Calculated properties

NiCl2·6H2O (C2/m) by r2SCAN+U+rVV10 → mean Bader basin volume V_Bader of Ni 9.2 Å³, mean Bader basin volume V_Bader of O 16.7 Å³, mean Bader basin volume V_Bader of H 1.9 Å³, mean Bader basin volume V_Bader of Cl 29.3 Å³
ordered Mg7Ga0.5Al0.5 (Amm2, #38) by r²SCAN → plasma frequency 5.94 eV, Fermi velocity v_F (rms) 8.96 ×10⁵ m/s, ρ·λ 13.1 ×10⁻¹⁶ Ω m², lowest plasma frequency ω_p 5.87 eV, maximum plasma energy ħω_p 6.05 eV, figure of merit ρλ along the optimal transport axis 13.1 ×10⁻¹⁶ Ω m²
ordered TlBr0.8I0.2 (C2/m, #12) by LDA (remark: doubtful: it includes the strain energy of another functional's geometry) → formation enthalpy -0.9 eV per atom
orthorhombic SrHfO3 (010) covered by tetragonal YSi2 (001) by r2SCAN+rVV10 (remark: this method failed a lab check: work of separation) → interface separation energy 1.28 J/m²
SrCuSb (P63/mmc), Cr on Cu's site, in the growth that favours it most by r2SCAN+rVV10 with HSE06 band edges → charge-state +1 formation energy (E_F at the VB maximum) 1.27 eV, charge-state 0 formation energy (E_F at the VB maximum) 0.74 eV
C28H24N2O2S (C2, #5) by r2SCAN+rVV10 → electron effective mass m_e* along the b direction 1.4 mₑ, electron effective mass at 9° from the c axis 10 mₑ, electron eff. mass (9° off the (100) normal) 30 mₑ
corundum (Al2O3), vacancy on the Al sublattice (VAl) by HSE (remark: v_Al(+3) can rearrange into a lower defect; the host may rearrange around v_Al(+3); v_Al can rearrange into a lower defect; another spin is within 0.1 eV) → total magnetic moment in charge state +3 4 μB
cubic NaF (100) covered by hexagonal TiSe (10-10) by r2SCAN+rVV10 → shortest interfacial contact distance 3.15 Å, interface dipole (ID) 0.300 eV
O6TeY2 (P212121, #19), p-type carriers by HSE06 + spin-orbit coupling (remark: The holes are so heavy that they may hop rather than move in bands, which the calculation assumes) → Seebeck coefficient (1e+18 cm⁻³ doping, 600 K) 840 μV K⁻¹, Seebeck coefficient (1e+19 cm⁻³ doping, 600 K) 642 μV K⁻¹, Seebeck coefficient (1e+20 cm⁻³ doping, 600 K) 443 μV K⁻¹, Seebeck coefficient (1e+21 cm⁻³ doping, 600 K) 243 μV K⁻¹
Co2HMg2 (P4/mmm, #123), double counting: fixed, bands: pbesol, kelvin: 600 by PBEsol+DMFT at 600 K with a fixed double counting, paramagnetic → charge gap of the paramagnetic DMFT solution 0.0 eV, mass renormalisation factor within DMFT 2.71, electronic specific heat coefficient γ per formula unit from dynamical mean-field theory 38.8 mJ/(mol K²), maximum persistent local magnetic moment along one axis in the paramagnetic state (DMFT) 0.80 μB, maximum instantaneous local moment along a single axis (DMFT) 1.45 μB
AgPd2Sc4 (R-3m, #166) by r²SCAN → V_zz(Pd) 1.69 ×10²¹ V/m², electric field gradient asymmetry η at the palladium nucleus 0.00, magnitude of the Pd quadrupole coupling constant 26.9 MHz, position of the highest-frequency peak in the palladium NQR spectrum 8.08 MHz, V_zz(Ag) -0.34 ×10²¹ V/m², electric field gradient asymmetry η at the silver nucleus 0.00
LaSeSiY (R3m, #160), on the lattice of LaYGeSe by WC → mean density of states in a window of roughly ±0.2 eV centred on E_F 0.288 states/eV per atom, ⟨v_F⟩ 3.490 10⁵ m/s
In3Mg3Zr2 (Pmmm, #47) by r²SCAN → Bader partial charge averaged over Mg sites 1.35 e, Bader partial charge averaged over Zr sites 0.23 e, Bader partial charge averaged over In sites -1.50 e
ordered Sn0.1Ge0.9 (P21, #4) by HSE → theoretical smallest direct band-gap energy E_g,dir 0.55 eV, theoretical band gap in the presence of spin-orbit coupling 0.44 eV; vs expt.: Sn0.1Ge0.9 (alloy, Fd-3m): smallest direct gap = 0.53 eV (film, 59 nm, 82 K, photovoltage spectroscopy)
CGeTi2 (R3m, #160) by r²SCAN → formation enthalpy -0.9 eV per atom
MoPd12Sn3 (P4/mmm, #123), 119Sn Mössbauer spectrum by r²SCAN → mean isomer shift δ with respect to CaSnO3 or SnO2 1.67 mm/s
Ca2O5I (C2) by SevenNet-0 (machine-learned potential) → lowest optical phonon frequency at Γ (imaginary shown as negative) 126.3 1/cm
CSi2V4 (010) surface (Pbam, #55), V termination above C by r²SCAN → vacuum work function 3.4 eV
Ag5Te3 (I4/mcm, #140) by r2SCAN+rVV10 → Fermi-level density of states g(E_F) in the presence of SOC 0.18 per eV per atom
cubic BaO3Zr (Pm-3m, #221), temperature: 300 by PET-MAD, anharmonic (SCPH), on a structure that the potential relaxed and DFT didn't → lowest static phonon frequency in the supercell at 300 K (SCPH, machine-learned potential) 61 1/cm, static frequency of the softest cell-doubling mode at 300 K (SCPH, machine-learned potential) 64 1/cm, static ω(Γ) of the lowest optical mode, if IR-active, at T = 300 K (SCPH, MLIP) 114 1/cm, σ^A (300 K, SCPH, MLIP, incl. zero-point motion) 0.21, vibrational contribution to the free energy at 300 K by SCPH with a machine-learned force field (MLFF) 13.6 meV per atom, onset temperature of phonon stability (SCPH, ML potential) 0.0 K
Bi2O12PdSe4 (100) surface (P21/c, #14), O termination above BiO by r²SCAN → surface energy σ 0.4 J/m²
C8H10N4Se2 (C2/c, #15) by r2SCAN+rVV10 → nearest-neighbour bond length d(C–H) 1.08 Å, nearest-neighbour bond length d(C–N) 1.33 Å, nearest-neighbour bond length d(C–Se) 1.88 Å
Ge3Se2Te (P3m1, #156), As dopant on a Ge site (AsGe), site 1b at 1/3 2/3 0.32, in the growth that favours it most by r2SCAN+rVV10 with HSE06 band edges (remark: further charges may be stable) → defect formation energy E^f for a mid-gap Fermi level 0.58 eV
HfGeO4 (I41/a), (001) surface, ending in 2 O over HfGe by r²SCAN → occupied surface-state energy relative to the VBM 0.17 eV, energy separation of unfilled surface states below the conduction-band bottom 0.27 eV, average surface stress (f_xx + f_yy)/2 (positive in tension) 3.7 N/m
KYTiO4 (Pbcm) by HSE → theoretical band gap 4.0 eV
ordered Sr2OI0.5Br1.5 (Cm, #8) by r²SCAN → average electronic part of the relative permittivity 3.313, directionally averaged long-wavelength refractive index 1.820
K2Ca2(CO3)3 (R3) by r²SCAN → 11 component of the elastic stiffness tensor in Voigt notation 69.4 GPa, 12 component of the elastic stiffness tensor in Voigt notation 38.9 GPa, 13 component of the elastic stiffness tensor in Voigt notation 38.8 GPa, 33 component of the elastic stiffness tensor in Voigt notation 79.6 GPa, 44 component of the elastic stiffness tensor in Voigt notation 27.1 GPa, 14 component of the elastic stiffness tensor in Voigt notation -5.0 GPa
GeSc (Cmcm, #63), +1.5% shear strain between [001] and [100] by PET-OMAD-S (machine-learned potential) → lowest optical phonon frequency at Γ (imaginary shown as negative) 107.5 1/cm
Y3AgZn3 (C2/m) by r²SCAN → Y 4d contribution to N(E_F) in states per eV per Y atom 1.29, Ag 4d contribution to N(E_F) in states per eV per Ag atom 0.045, Zn 3d contribution to N(E_F) in states per eV per Zn atom 0.012
Ag2Cl6KY (R3, #146) by r2SCAN+rVV10 → density-of-states mass of conduction electrons 0.45 mₑ, effective density of states in the conduction band at 300 K 7.6e+18 cm⁻³, energy separation to the next conduction band 0.96 eV, effective mass (holes) 1.8 mₑ, m_dh* 7.6 mₑ, VB effective density of states at 300 K 5.3e+20 cm⁻³
Na3Os2Sb5 (P21/c, #14) by r²SCAN → cell volume per atom 26 Å^3/atom
ordered Hf0.25Ti0.75O2 (P-1, #2), 2p core orbital of titanium, reference: titanium, in space group 194 by r²SCAN → binding energy below the valence band edge 455.50 eV, ΔBE 1.70 eV, initial-state contribution to the binding energy shift 0.14 eV, screening contribution to ΔE_B 1.56 eV